Simulation summary

| Crystal | Symmetry | Case | Functional | Volume [Å3/atom] | expt. |
|---|---|---|---|---|---|
| Zn2MgO3 | No. 164 | - | rigid-ion Morse (force field) | 9.2 | - |
| SC16 GaAs | - | - | r2SCAN | 21.1 | GaAs (F-43m): volume = 22.59 Å³/atom (diffraction) |
| Cu3AsS4 | No. 215 | ε_biax = -2.4% in the (001) plane | PBEsol | 17.6 | unstrained Cu3AsS4 (Pmn21): volume = 18.46 Å³/atom (diffraction) |
| InSb | No. 164 | - | r2SCAN+rVV10 | 33.1 | InSb (F-43m): volume = 33.85 Å³/atom (diffraction) |
| MoSiP4 | No. 160 | - | r2SCAN | 16.8 | - |
| PtCaGe | No. 44 | P = 3 GPa | HSEsol | 18.7 | PtCaGe (Pnma) at ambient pressure: volume = 19.59 Å³/atom (diffraction) |
| MnSrTlCl5 | No. 15 | - | r2SCAN+U+rVV10 | 31.2 | - |
| Co3Pt4Cu5 | P3m1 | -1.5% uniaxial strain along [11-20] | EAM (force field) | 12.7 | - |
| NpCo2Ge2 | I4/mmm | - | PBEsol+U | 15.2 | - |
| CuNiRu | No. 44 | +0.8% [010] uniaxial strain | r2SCAN | 12.0 | - |
| Sn3Si6C | No. 44 | P = 4 GPa | vdW-DF2 | 22.9 | - |
| GaNaO2 | No. 62 | - | r2SCAN+rVV10 | 10.7 | GaNaO2 (Pna21): volume = 13.12 Å³/atom (diffraction) |